r²SCAN+rVV10 run on Si2S5 (C2/c, #15) finished: density = 1.97 g/cm^3, formation energy with respect to competing phases = 56 meV per atom, atomisation energy per atom = 4.16 eV atom⁻¹
HSE06+BSE run on P (phosphorus) (R-3m, #166) finished: lowest direct exciton binding energy = 0.777 eV, lowest bright exciton energy = 3.568 eV, n at 589 nm including e–h interaction = 2.359 [expt.: P (Cmce): exciton binding 0.0097 eV (at 12 K, by infrared magneto-reflection, on a single crystal); P (white, I-43m): refractive index 2.093 (at 657 nm)]
r²SCAN+rVV10 run on PtSnS4 (P2/m, #10) finished: formation energy per atom = -0.5 eV atom⁻¹
r²SCAN run on IrSi3P2 (P1) finished: maximum thickness-shear electromechanical coupling coefficient k² = 0.0 %, largest effective e31 of a substrate-clamped film = 0.13 C/m2, energy-harvesting figure of merit FOM_max = 0.12 GPa
r²SCAN+U run on BaCoF5 (P212121) finished: main component Vzz of the EFG tensor at Ba = -2.08 ×10²¹ V/m², Ba quadrupolar asymmetry parameter ηQ = 0.76, size of the Ba NMR quadrupolar coupling CQ = 11.9 MHz, highest Ba NQR frequency = 6.49 MHz, main component Vzz of the EFG tensor at Co = 18.1 ×10²¹ V/m², Co quadrupolar asymmetry parameter ηQ = 0.02
mTASK run on Na2NiCl5 (I4mm, #107) finished: total magnetic moment per atom = 0.1 μ_B/atom
HSE06 run on a-ZrO (atomic ratio Zr:O = 33.3:66.7), interstitial titanium (Ti(i)), site-averaged (remark: this method missed its lab check; a learned potential made the glass) finished: Et − EV, vertical transition +1 → +2 = 3.46 eV, +1 → +2 charge transition level below the conduction band bottom, atoms fixed in the relaxed structure of charge state +1 = 1.77 eV
HSE06 run on SrAg2SnBr6 (R-3, #148) finished: calculated bandgap energy = 3.6 eV
PET-OMat-S (machine-learned potential) run on Ti4RuPd (P4/mmm) finished: formation energy per atom = -0.5 eV atom⁻¹
r²SCAN+rVV10 run on Ba2P2S6 (barium hexathiohypodiphosphate) (P21/c, #14), for T = 300 K finished: lattice contribution to the thermal conductivity along a within one grain of size 100 nm = 0.96 W m-1 K-1, phonon thermal conductivity in the b direction inside one 100 nm grain = 0.72 W m-1 K-1, c-axis lattice thermal conductivity of a single 100 nm grain = 1.2 W m-1 K-1
r²SCAN+rVV10 run on C6H9BBr3P (P21/c) finished: formation energy per atom = -0.1 eV atom⁻¹
r²SCAN run on Zr3Fe8Zn (R3m, #160) finished: spontaneous magnetization = 1.01 T, spin polarisation at the Fermi level = -27 %